Calculated properties

Compound, Symmetry, System, Functional, Atomic volume [Å³/atom], expt.
lanthanum iron rhodium silicide La2FeRhSi2, No. 115, -, r²SCAN, 21.0, -
barium hafnium oxide Ba2Hf7O16, No. 148, -, r²SCAN, 12.9, -
magnesium cadmium mercury telluride Mg2CdHgTe4, No. 82, -, PET-OMat-S (machine-learned potential), 35.5, -
ordered Sc2Te2.5Se0.5, No. 12, -, r2SCAN+rVV10, 28.5, -
Ag4Zr2Se3S3, Cm, -, vdW-DF2, 26.9, -
Pt2AuCu2Pd3 intermetallic, No. 12, +3.6% [010] uniaxial strain, PBEsol, 14.4, -
FrSm63, Fm-3m, -, r²SCAN, 34.3, -
AlZr5C6, C2/m, -, PET-MAD-S 1.6 (machine-learned potential), 12.7, -
HoAgTe2, P-421m, -, r²SCAN, 29.4, -
RuCo6 intermetallic, No. 12, biaxially strained by +1% in the (100) plane, MACE-MPA-0 (machine-learned potential), 11.5, -
ordered Si0.5Ge0.5, No. 164, -, SevenNet-0 (machine-learned potential), 22.0, -
yttrium rhodium gold carbide Y2RhAuC, No. 123, -, r²SCAN, 19.1, -
Bi2Hg3S2Cl8, No. 12, -, optB86b-vdW, 26.8, "volume = 26.40 Å³/atom (293 K, diffraction)"
YMgCo2Ni2 intermetallic, No. 44, -, r²SCAN, 14.3, -
Sc2Al intermetallic, No. 194, -, HSE06+D3, 20.2, -
ordered Sn0.75Ge0.25O2, No. 71, -, PBEsol, 11.5, -
RhIn3 intermetallic, No. 136, biaxially strained by +2.25% in the (110) plane, r²SCAN, 22.9, -
Ni2CoTi3(PO4)6, No. 1, -, r2SCAN+U, 12.0, -
Ti2W intermetallic, No. 11, -, r²SCAN, 16.5, -
nickel boride NiB4, No. 166, -, HSE06, 7.2, -
NaZnBi6 intermetallic, No. 11, -, r2SCAN+rVV10, 30.9, -
NaIn(PO4)F, No. 15, -, r²SCAN, 12.6, -
lead tin cadmium telluride Pb2SnCdTe4, No. 12, -, SevenNet-l3i5 (machine-learned potential), 33.0, -
niobium vanadium sulfide NbVS5, No. 129, -, PET-MAD-S 1.6 (machine-learned potential), 25.6, -
CaICl, No. 12, -, rVV10, 34.0, -
yttrium vanadium fluoride YVF5, No. 15, -, r2SCAN+U, 15.1, -
NaBaBS3, No. 14, -, r2SCAN+rVV10, 22.6, -
niobium molybdenum arsenide NbMoAs2, No. 44, "SL with (m, n) = (1, 1)", LAK, 17.4, -
silver palladium chloride AgPdCl6, No. 15, -, r2SCAN+rVV10, 23.8, -
ordered GaAs0.4Sb0.6, No. 119, +0.8% [110] uniaxial strain, HSE06, 26.5, -
La2Ru2CPb2, No. 12, at 2 GPa, PET-OMat-S (machine-learned potential), 22.6, -
SeO2Br2, No. 123, -, mBEEF, 22.0, -